At the GGA-PBEsol level, hexagonal digallium trisulfide (+1% (11$\bar{2}$0) biaxial strain) shows a cell volume per atom of 21.7 Å3/atom. Measurements on unstrained Ga2S3 (Cc) find a volume of 21.34 Å³/atom (294 K, diffraction).